Simulation summary

TmRuGa$_{3}$ in Pm-3m
functional: r²SCAN
remark: 4f levels left out
computed band gap: 0.00 eV

ScPd$_{4}$AlGa$_{2}$ in P4/mmm
functional: OFR2
computed band gap: 0.00 eV

Na3Ba3Sb2Bi in P-62m
functional: DD-r²SCANH
computed band gap: 1.50 eV

Mo$_{4}$IrPt$_{3}$ in Amm2
functional: r²SCAN+SOC
computed band gap: 0.00 eV

LaYTaNbO8 in C2
functional: HSE
computed band gap: 5.34 eV

BaSrZn$_{2}$SiGa in P3m1
functional: HSE
computed band gap: 0.00 eV

CdAl$_{4}$As$_{4}$S in R3m
functional: r²SCAN
computed band gap: 1.96 eV

CoV3O8 in Iba2
functional: HSE
computed band gap: 2.98 eV

GaB$_{15}$Se$_{16}$ in Cm
functional: HSE
computed band gap: 2.63 eV

Bi$_{4}$Ir$_{6}$O$_{19}$ in I23
functional: HSE
computed band gap: 0.52 eV

AlB$_{2}$P$_{2}$As in I-4m2, +1.5% biaxial strain parallel to (100)
functional: revM11
computed band gap: 5.64 eV

sulvanite-type Cu3TaS4 in P-43m
functional: HSE
computed band gap: 2.93 eV
expt.: band gap = 2.75 eV (sulvanite)

La2CoPtO6 in P21/c, spins alternating (001) planes
functional: HSE
computed band gap: 2.89 eV

monoclinic ordered Zn0.75Cd0.25S0.25Se0.25Te0.5 in No. 8
functional: HSE
computed band gap: 1.68 eV

MgHfSe$_{3}$ in R-3
functional: DFT-LDA
computed band gap: 1.15 eV

lithium oxychloride in P6$_{3}$/mmc
functional: HSE
computed band gap: 3.20 eV

HfSnPtSe$_{6}$ in R3, -2.4% biaxial strain parallel to (0001)
functional: HSEsol
computed band gap: 1.32 eV

InCr$_{4}$NiSe$_{8}$ in F-43m, +2.25% [001] uniaxial strain
functional: DFT-LDA
remark: doubtful
computed band gap: 0.00 eV

CaGa$_{4}$O$_{7}$ in C2/c
functional: HSE
computed band gap: 4.48 eV

SrAlO(BO$_{3}$) in Pccn
functional: HSE
computed band gap: 6.04 eV

MgZn$_{3}$Ge$_{2}$O$_{8}$ in R-3m
functional: HSE
computed band gap: 3.59 eV

Hf2TaTe6 in C2/m
functional: r²SCAN+rVV10
computed band gap: 0.00 eV

magnesium germanium nitride in R3m, +2% biaxial strain parallel to (10-10)
functional: DFT-LDA
remark: doubtful: the gap is so narrow that the bands may be crossed or inverted
computed band gap: 0.07 eV
expt.: MgGeN2 (Pna21): band gap = 4.28 eV (film, optical transmittance)

cesium uranate in I4/mmm
functional: HSE
computed band gap: 3.67 eV